copper palladium tungsten telluride Cu₂PdWTe₄ [P4̄2m], temperature: 300, bands: hse06, carriers: electrons, doping: 19 by perturbation theory (r2SCAN) → high-frequency dielectric constant used as input to AMSET 10.5
NiRuAl₂ intermetallic [Fm3̄m] by PBE → B_0 181 GPa
Ba₂ZnTeO₆ [R3̄m] by r2SCAN+rVV10 → mean atomic volume 13.9 Å3/atom
MgPtSn [R-3m] by r²SCAN → average 700–1350 nm optical absorption per particle volume for a small spherical nanoparticle in water 4.2 μm² per μm³, average 400–700 nm optical absorption per particle volume for a small spherical nanoparticle in water 24.4 μm² per μm³
calcium lead telluride Ca₃PbTe₄ [Pm3̄m] by PBEsol → calculated band gap E_g 1.21 eV
MgZrPt2 [Fm-3m] by r²SCAN → mass density 12.13 g/cc, decomposition energy ΔE_d (compound minus competing phases) 25 meV per atom, crystal binding energy relative to isolated atoms 5.72 eV per atom, electronic density of states at the Fermi level N(E_F) 0.50 per eV per atom
Li2AgF6 [P42/mnm] by r²SCAN → mass density 3.89 g/cc, decomposition energy ΔE_d (compound minus competing phases) -3 meV per atom, crystal binding energy relative to isolated atoms 3.23 eV per atom
monoclinic diboron trisulfide by r²SCAN → mean atomic volume 21.3 Å3/atom [measured: volume = 20.04 Å³/atom (diffraction)]
NaHCl₂ [Pnnm] by r²SCAN → mean atomic volume 20.7 Å3/atom
cesium lithium bismuth antimonide Cs₃Li₃BiSb [R3m], temperature: 300 by Boltzmann equation in PET-OMAD, on a structure that the potential relaxed and DFT didn't → direction-averaged lattice thermal conductivity at 300 K from the phonon BTE with a machine-learning interatomic potential 0.50 W m⁻¹ K⁻¹, largest principal value of the lattice thermal conductivity tensor at 300 K (machine learning interatomic potential, phonon BTE) 0.56 W m⁻¹ K⁻¹, LTC in the most thermally resistive direction at 300 K from the phonon Boltzmann equation with MLIP force constants 0.39 W m⁻¹ K⁻¹, ratio of largest to smallest principal lattice thermal conductivity at 300 K from the phonon Boltzmann equation with a machine-learnt potential 1.42, mean lattice contribution to the thermal conductivity at 300 K with all elements monoisotopic (Boltzmann equation, machine-learnt potential) 0.51 W m⁻¹ K⁻¹, MLIP-BTE average phonon linewidth normalized by frequency at 300 K 6.2 %
Li₂RuO₃ (lithium ruthenate) [C2/m] by r²SCAN (remark: the magnetic order is undecided) → net spin moment 0.33 μB per atom
zirconium tantalum iridium sulfide Zr₃Ta₂Ir₃S [P6₃/mcm] by a learned potential, quasi-harmonic to first order, on a structure that the potential relaxed and DFT didn't → α_c (300 K, MLIP) 9.2 ppm/K
Cs₂PSe₅ [P1̄] by DD-RSH-CAM with spin-orbit coupling → calculated band gap E_g 3.09 eV
orthorhombic bismuth titanate [Aea2] by r²SCAN → calculated band gap E_g 2.91 eV [measured: band gap = 3.33 eV (orthorhombic layered perovskite (Aurivillius), powder, UV-vis diffuse reflectance spectroscopy)]
LuBO₃ (lutetium borate) [R3̄c], in the unit cell of ScBO₃ by PBEsol → average distance from each atom to its closest neighbor 1.513 Å, ⟨d⟩ from the Lu site to its 6 NNs 2.133 Å
damiaoite (PtIn₂) by PET-OMat-S (machine-learned potential) → E_form -0.49 eV per atom